Computed values

CuSe2(010) [Pnnm] on top of ScAl3N4(010) [Cm] [wurtzite (11-20)] was studied in r²SCAN+rVV10, where its shortest distance across equals 1.97 Å and its interface dipole equals 1.16 eV. RhScMgO4 (space group Imma, No. 74) (T = 600 K) was studied in r2SCAN, where its cubic forces at classical thermal displacements percent of harmonic equals 22, its four phonon percent of heat carrying phonons scattering equals 8 and its tunnelling percent of conductivity equals 4. VTi2Sr3O9 (space group C2/m, No. 12) was studied in r²SCAN+U, where its energy above hull equals 3 meV/atom and its density equals 5.18 g/cm³. Within r²SCAN + spin-orbit coupling, electron transport in Sc2Cu2Sr3O5S2 (space group I4/mmm, No. 139) is found to have a Seebeck coefficient at 900 K (doping 1e+18 per cm³) of -537 μV/K, a Seebeck coefficient at 900 K (doping 1e+19 per cm³) of -341 μV/K, a Seebeck coefficient at 900 K (doping 1e+20 per cm³) of -164 μV/K and a Seebeck coefficient at 900 K (doping 1e+21 per cm³) of -89 μV/K. Within r2SCAN, GaNb2Ti2C3 (space group P63/mmc, No. 194) is found to have an elastic constant (C11) of 414 GPa, an elastic constant (C12) of 97.2 GPa, an elastic constant (C13) of 118 GPa, an elastic constant (C33) of 331 GPa and an elastic constant (C44) of 141 GPa. The neutral V_N defect in In2MgN2 (space group R-3m, No. 166) (N-rich conditions) was studied in r2SCAN, where its formation energy equals 0.9 eV. Within r²SCAN+rVV10, Ce3CaRb3S8 (space group R-3m, No. 166) is found to have a formation energy of -2.0 eV per atom. Within r2SCAN, gamma-ZrNa2F6 is found to have a volume of 13 Å³ per atom. Measurements on it find a volume of 13.34 Å³/atom (diffraction). Au2ZnF8 (space group P21/c, No. 14) was studied in r2SCAN, where its rms displacement along one axis at 298 K (Zn) equals 0.112 Å, its rms displacement along one axis at 298 K (Au) equals 0.107 Å and its rms displacement along one axis at 298 K (F) equals 0.145 Å. YLu5N4 (space group P-3m1, No. 164) was studied in r2SCAN, where its calculated band gap equals 0.0 eV. Within r²SCAN+rVV10, BiSb2Se4 (space group Cmcm, No. 63) is found to have an interband ε2 (3 eV) of 19 and an interband ε2 (5 eV) of 5.2. BeCd4Te5 (space group I-4, No. 82) was studied in a fit to the RPA's screening (on r²SCAN's bands), where its inverse range of the screening equals 1.15 Å⁻¹. Within r2SCAN, Al4Ga2PdCa (space group P4/mmm, No. 123) (remark: metallic, and in good metals electrons carry most of the heat) is found to have a bulk over shear modulus of 1.82, a longitudinal sound speed of 5.81 km/s, a transverse sound speed of 3.27 km/s, a mean sound speed of 3.64 km/s, a Debye temperature of 409 K and a minimum lattice thermal conductivity of 0.98 W/(m K). SrN3Br (space group P21/m, No. 11) (in the unit cell of SrN3Cl) was studied in r2SCAN, where its lowest optical phonon at the zone centre (negative if imaginary) equals 84.70 cm⁻¹, its mean electronic relative permittivity equals 3.376 and its long-wavelength refractive index (mean over directions) equals 1.837. Within PBEsol, Zr6AgP2 (space group P-62m) is found to have an elastic constant C33 of 185.2 GPa, an elastic constant C44 of 72.87 GPa, a Poisson's ratio (Hill average) of 0.305, a longitudinal speed of sound in a polycrystal of 5.555 km/s, a transverse speed of sound in a polycrystal of 2.944 km/s and an elastic Debye temperature of 366.9 K. Within r2SCAN, SnFe3Zr2 (space group P63/mmc, No. 194) is found to have a nearest neighbours (Fe–Fe) of 2.42 Å, a nearest neighbours (Fe–Sn) of 2.67 Å and a nearest neighbours (Zr–Fe) of 3.02 Å. Within PBEsol, IrCdRbI4Cl2 (space group C2, No. 5) is found to have a mean electronic relative permittivity of 4.343 and a long-wavelength refractive index (mean over directions) of 2.084. RhIrCa (space group Imma, No. 74) was studied in PBEsol, where its bulk modulus equals 163 GPa. double perovskite TbNaCs2Cl6 was studied in r²SCAN+rVV10, where its bulk over shear modulus equals 1.74, its longitudinal sound speed equals 3.47 km/s, its transverse sound speed equals 1.98 km/s, its mean sound speed equals 2.20 km/s, its Debye temperature equals 210 K and its minimum lattice thermal conductivity equals 0.43 W/(m K). Within HSE06 + spin-orbit coupling, holes in Cs2RbBiF6 (space group Fm-3m) is found to have a Seebeck coefficient at 300 K (doping 1e+18 per cm³) of 682 μV/K, a Seebeck coefficient at 300 K (doping 1e+19 per cm³) of 483 μV/K, a Seebeck coefficient at 300 K (doping 1e+20 per cm³) of 288 μV/K and a Seebeck coefficient at 300 K (doping 1e+21 per cm³) of 114 μV/K. The S_O defect in c-In2O3 (at the allowed chemical potentials that minimize its formation energy) was studied in r²SCAN with HSE06 band edges (remark: further charges may be stable), where its formation energy with Fermi level at valence band top (charge +4) equals -3.42 eV. SrCu2O2 (space group I41/amd) (carriers: both) was studied in a model fitted to full electron-phonon transport (PBEsol, on bands fitted to HSE06's, with spin-orbit coupling), where its best power factor with electrons, as a mean over directions, by a model fitted to full matrix elements equals 4.6 μW/(cm K²). Sc2N (space group R-3m, No. 166) was studied in r2SCAN, where its mean interband ε2 from 800 to 2500 nm equals 18. YCd2SrTe4 (space group Cmmm, No. 65) was studied in HSE06 (remark: doubtful: it includes the strain energy of another functional's geometry), where its energy relative to the P2/m order equals -69.65 meV/atom. Electrons in Cd2OS (space group Cm) was studied in r²SCAN + spin-orbit coupling (remark: The undoped crystal's own electrons and holes change the coefficient by 10 μV/K or more up to 10¹⁸ per cm³ at 900 K, and the second set's often at heavier doping and lower temperature too. Those values hang on the gap, and on giving electrons and holes the same relaxation time. r2SCAN usually makes a gap too narrow. HSE06 gives these bands a gap of 1.19 eV), where its highest power factor over relaxation time (300 K) equals 1.3 ×10¹⁰ W/(m K² s), its highest power factor over relaxation time (600 K) equals 3.6 ×10¹⁰ W/(m K² s) and its highest power factor over relaxation time (900 K) equals 6.6 ×10¹⁰ W/(m K² s). Within r²SCAN + spin-orbit coupling, MoTe4Br (space group P-1, No. 2) (remark: The undoped crystal's own electrons and holes change the coefficient by 10 μV/K or more up to 10¹⁹ per cm³ at 900 K, and the second set's often at heavier doping and lower temperature too. Those values, of which some even have their sign reversed, hang on the gap, and on giving electrons and holes the same relaxation time. r2SCAN usually makes a gap too narrow. HSE06 gives these bands a gap of 1.29 eV) is found to have a undoped Seebeck coefficient (600 K) of -402 μV/K and a undoped Seebeck coefficient (900 K) of -294 μV/K. Zr2Mg3 (space group R-3m, No. 166) was studied in PET-MAD-S 1.6 (machine-learned potential), where its lowest optical phonon at the zone centre (negative if imaginary) equals 55.83 cm⁻¹. Holes in Ga4Ba3O9 (space group P-1, No. 2) was studied in r²SCAN + spin-orbit coupling (remark: The holes are so heavy that they may hop rather than move in bands, which the calculation assumes), where its Seebeck coefficient at 900 K (doping 1e+18 per cm³) equals 837 μV/K, its Seebeck coefficient at 900 K (doping 1e+19 per cm³) equals 639 μV/K, its Seebeck coefficient at 900 K (doping 1e+20 per cm³) equals 441 μV/K and its Seebeck coefficient at 900 K (doping 1e+21 per cm³) equals 244 μV/K. La3C2 (space group R-3m, No. 166) (under an applied pressure of 5 GPa) was studied in PBEsol, where its density of states within about 0.2 eV of the Fermi level equals 0.644 states/eV per atom. Within DD-RSH-CAM, the S_N defect in Hf3O3N2 (space group Cm, No. 8) (2a site at (0.62, 0, 0.69)) is found to have a transition level above valence band (+1/-2) of 4.57 eV, a transition level below conduction band (+1/-2) of 0.66 eV, a transition level above valence band (-2/-3) of 5.03 eV and a transition level below conduction band (-2/-3) of 0.20 eV. Within r2SCAN, the (101) surface of SrMg2Pd2 (space group I4/mmm) is found to have a surface energy of 0.9 J/m². Within r²SCAN+U, the neutral V_P defect in farringtonite-type Co3P2O8 (P-rich conditions) is found to have a unrelaxed formation energy of 16.01 eV and a change of net moment of 1 μB.